Simulation summary

When La2SiO5 (C2/c) is calculated with r2SCAN, the average phonon frequency of the La atoms is 136 1/cm, the average phonon frequency of the Si atoms is 577 1/cm and the average phonon frequency of the O atoms is 420 1/cm.

When a F-for-O substitution (F_O) in Ca4NiO6 (R-3c) is calculated with r2SCAN with HSE06 band edges (remark: further charges may be stable), the zero-phonon energy for electron capture at a centre of charge +1 is 1.55 eV.

We ran HSE06 on silver(I) molybdate (Cm) and found that its computed band gap Eg is 3.1 eV. Experiment gives Ag2MoO4 (Fd-3m) an optical gap of 3.38 eV (the highest of five samples, the lowest being 3.30 eV, at an unstated temperature, by diffuse reflectance, on a powder).

When Ca2RhH5 (I4mm) is calculated with r2SCAN, the average QTAIM charge of Ca is 1.48 e, the average QTAIM charge of Rh is -0.61 e and the average QTAIM charge of H is -0.47 e.

We ran r2SCAN+rVV10 on Y2Ag2Te3S (Cm) and found that its single-crystal elastic constant C11 is 104 GPa, its single-crystal elastic constant C12 is 20.8 GPa, its single-crystal elastic constant C13 is 37.9 GPa, its single-crystal elastic constant C22 is 95.6 GPa, its single-crystal elastic constant C23 is 45.2 GPa and its single-crystal elastic constant C33 is 72.7 GPa.

When Zr3NiPt2ZnGa2 (Amm2) is calculated with r2SCAN, the interband ε2 averaged over 800–2500 nm is 26.

We ran PET-MAD-S 1.6 (machine-learned potential) on Rb2GeF2Cl4 (C2/m) and found that its volume is 25 Å³/atom.

When NaLiSn2S4 (Fmm2) is calculated with r2SCAN, the electric field gradient Vzz at Na is -0.86 ×10²¹ V/m², the Na quadrupolar asymmetry parameter ηQ is 0.27, the magnitude of the Na quadrupole coupling constant is 2.17 MHz, the maximum sodium nuclear quadrupole resonance (NQR) frequency is 1.10 MHz, the electric field gradient Vzz at Li is 0.03 ×10²¹ V/m² and the electric field gradient Vzz at Sn is -3.22 ×10²¹ V/m².

We ran HSE06 on LiCo2O4 (C2/c) and found that its computed Eg^dir is 2.57 eV.

We ran r2SCAN + SOC on Rb2PtC2 (P-3m1) (remark: The undoped crystal's own electrons and holes change the coefficient by 10 μV/K or more up to 10¹⁹ per cm³ at 900 K, and the second set's often at heavier doping and lower temperature too. Those values hang on the gap, and on giving electrons and holes the same relaxation time. r2SCAN usually makes a gap too narrow. HSE06 gives these bands a gap of 1.49 eV) and found that its intrinsic conductivity normalised by the relaxation time τ at 600 K is 0.0037 ×10¹⁸ per Ω m s and its intrinsic conductivity normalised by the relaxation time τ at 900 K is 0.12 ×10¹⁸ per Ω m s.

We ran PBEsol on LaYV2O8 (I-4m2) and found that its bulk elastic modulus is 125 GPa.

When RbBa2MnCl8 (P-1) is calculated with r2SCAN+U+rVV10 shifted to the HSE06 gap, the computed offset of the absorption onset above the band gap is 0.08 eV, the direct absorption edge (α = 10 μm⁻¹) is 2.49 eV, the optical absorption coefficient for vertical transitions at a wavelength of 589 nm is 3.1 per μm and the photovoltaic efficiency limit of a 0.5 μm film from direct optical transitions is 22.1 %.

We ran r2SCAN on ScWB2 (Cmcm) and found that its shear modulus of elasticity is 126 GPa and its Young's modulus E is 311 GPa.

We ran r2SCAN on YNi2Al5 (I4/mmm) and found that its average QTAIM charge of Y is 1.28 e, its average QTAIM charge of Ni is -2.32 e and its average QTAIM charge of Al is 0.67 e.

We ran r2SCAN on Ag4Au4In3 (Immm) and found that its shortest Ag–Au distance is 2.87 Å, its shortest Ag–In distance is 2.90 Å and its shortest Au–In distance is 2.91 Å.

We ran r2SCAN on SrBiCuS3 (Cmcm) and found that its me* is 0.43 m₀.

When Ti3WO8 (Immm) is calculated with PBEsol, the net magnetic moment μ is 0.1 Bohr magnetons per atom.

When a neutral O vacancy defect (Vac_O) in Ti2IrO6 (P4_2/mnm) (O-rich conditions) is calculated with PBEsol, the ΔEf is 3.1 eV.

We ran r2SCAN on Sr3Pt3Zn8 (Immm) and found that its interband ε2 at 3 eV is 7.9 and its interband ε2 at 5 eV is 4.4.

When Cs3SeO4F (I4/mcm) is calculated with r2SCAN (remark: doubtful), the hole conductivity effective mass (directional harmonic mean) is 3.793 m₀.

We ran r2SCAN on Ti10In3Sb3 (P-62m) and found that its electric field gradient Vzz at In is 10.9 ×10²¹ V/m², its In quadrupolar asymmetry parameter ηQ is 0.76, its magnitude of the In quadrupole coupling constant is 204 MHz, its maximum indium nuclear quadrupole resonance (NQR) frequency is 32.4 MHz, its electric field gradient Vzz at Sb is -10.8 ×10²¹ V/m² and its Sb quadrupolar asymmetry parameter ηQ is 0.86.

When La5Nb2O12 (C2/m) is calculated with r2SCAN and HSE06, the static dielectric constant ε0 is 20.

We ran r2SCAN with HSE06 band edges on MgAu on 6H-SiC(000-1) (remark: this method failed its lab check) and found that its electron injection barrier is 2.20 eV and its hole injection barrier is 0.71 eV.

We ran PBEsol on IrRhZnGa (F-43m) (-1.5% biaxial strain in the (110) plane) and found that its lowest q = 0 optical phonon frequency ν_opt (minus sign if imaginary) is 159.7 1/cm.

We ran HSE06 on MgBe2Br6 (C2/c) and found that its computed Eg^dir is 5.83 eV and its computed Eg (with SOC) is 5.69 eV.

When C32H20B2F20P2 (P-1) is calculated with r2SCAN+rVV10, the electric field gradient Vzz at B is 0.82 ×10²¹ V/m², the B quadrupolar asymmetry parameter ηQ is 0.79, the magnitude of the B quadrupole coupling constant is 0.805 MHz, the maximum boron nuclear quadrupole resonance (NQR) frequency is 0.443 MHz, the electric field gradient Vzz at P is -3.34 ×10²¹ V/m² and the P quadrupolar asymmetry parameter ηQ is 0.93.

We ran r2SCAN with HSE06 band edges on an As-for-Si substitution (As_Si) in Cd2SnSiP4 (I-4) (at the chemical potential limit most favorable to the defect) and found that its formation energy in the +1 charge state with the Fermi level at the valence band maximum is 0.26 eV, its formation energy in the 0 charge state with the Fermi level at the valence band maximum is 1.62 eV and its formation energy in the -1 charge state with the Fermi level at the valence band maximum is 3.33 eV.

We ran r2SCAN+rVV10 on WC (10-10) [P-6m2] with a LuS (100) [Fm-3m] overlayer and found that its separation work is 3.01 J/m^2, its shortest nearest-neighbour distance across the interface is 2.25 Å and its Φ(LuS) − Φ(WC) is -3.14 eV.

When C7H14INaO6 (C2221) is calculated with r2SCAN+rVV10, the hole mass along the b-axis is 5.2 m₀ and the mh* along a is 16 m₀.

We ran r2SCAN with the coupling to phonons on Mg5B6O2 (R-3m) (spin-orbit: if heavy) and found that its Sommerfeld constant from r2SCAN with any spin-orbit coupling correction included is 6.79 mJ/(mol K²).

We ran r2SCAN on In4Si (P2_1/m) and found that its computed band gap Eg is 0.0 eV.

We ran r2SCAN+rVV10 on K3Ac2ScS6 (C2/m) and found that its average Bader volume of K is 21.6 Å^3, its average Bader volume of Sc is 10.8 Å^3, its average Bader volume of Ac is 24.8 Å^3 and its average Bader volume of S is 35.3 Å^3.